Computed values

1. manganese(IV) carbonate [No. 148]: r2SCAN+U+rVV10 formation energy from the elements -1.50 eV atom⁻¹
2. Cu2CdSiTeS3 [No. 8]: r2SCAN 46 component of the elastic stiffness tensor in Voigt notation -1.6 GPa
3. SrIn2USe4 [No. 10]: r2SCAN+rVV10 shifted to the HSE06 gap refractive index at 589 nm for light polarized almost perpendicular to the bc plane 2.91, principal index of refraction at λ = 589 nm with vibration direction 6° from c 3.09, refractive index n along [010] at λ = 589 nm 3.56
4. Sb2S0.312Se2.688 [Pnma], random alloy: HSE06 computed electronic band gap Eg with SOC included 1.47 eV, computed Eg^dir 1.67 eV, computed bowing constant of the band gap 0.16 eV
5. Zr3Ru2Cu [No. 65], using the Zr3Fe2Cu cell parameters: r2SCAN mean nearest-neighbor separation 2.757 angstrom, ⟨d⟩ from the Ru site to its 8 NNs 2.763 angstrom
6. half-Heusler ScPtBi: r2SCAN bulk modulus divided by modulus of rigidity 2.29, longitudinal wave velocity 3.99 km/s, shear wave velocity 2.10 km/s, vm 2.34 km/s, Debye temp. 246 K, lower limit of lattice thermal conductivity 0.57 W/m·K
7. W2Rh4CuNi [No. 129]: PBEsol formation energy from the elements -0.18 eV atom⁻¹
8. VPd5 [No. 123]: r2SCAN largest atomic magnetic moment 1.62 μB, μ_0M_s 0.00 T, absolute value of the spin polarization at EF 0.00 %, ferromagnetic stabilization energy relative to the lowest competing magnetic order -52 meV per magnetic atom
9. Ti2Rh5GaB2 [No. 127]: r2SCAN density of states at the Fermi level 0.46 per eV per atom
10. CsLiFe2Cl8 [No. 12]: r2SCAN+U+rVV10 energy above the convex hull 33 meV atom⁻¹, crystallographic density Dx 2.63 g/cm3
11. Y2Ir2Si2C [No. 12]: r2SCAN free-carrier plasma frequency 3.15 eV, Fermi-surface rms average of vF 3.97 ×10⁵ m/s, ρ0λ product 20.7 ×10⁻¹⁶ Ω m², minimum plasma frequency 2.37 eV, maximum plasma frequency 3.54 eV, best-axis ρλ 15.9 ×10⁻¹⁶ Ω m²
12. La3Zn2Si [Cmmm], on the lattice of La3Zn2Ga: BEEF-vdW N(E) within ~0.2 eV of EF 0.896 states/eV per atom
13. Mg2AuZn3 [No. 166]: PBEsol lowest optical phonon frequency at Γ (imaginary shown as negative) 50.06 cm-1
14. La4SiO8 [No. 62], holes: r2SCAN with spin–orbit coupling thermoelectric power (TEP) at room temperature with doping of 1e+18 per cubic centimetre 702 uV/K, thermoelectric power (TEP) at room temperature with doping of 1e+19 per cubic centimetre 504 uV/K, thermoelectric power (TEP) at room temperature with doping of 1e+20 per cubic centimetre 306 uV/K, thermoelectric power (TEP) at room temperature with doping of 1e+21 per cubic centimetre 116 uV/K
15. NbNiP2 [No. 194]: r2SCAN cell volume per atom 14.0 A^3/atom [measured: NbNiP2 (Pnma): volume 13.78 Å³/atom (diffraction)]
16. BaCu2S2 [No. 70]: r2SCAN computed VBM–CBM gap 1.42 eV [measured: BaCu2S2 (α, Pnma): band gap 2.3 eV]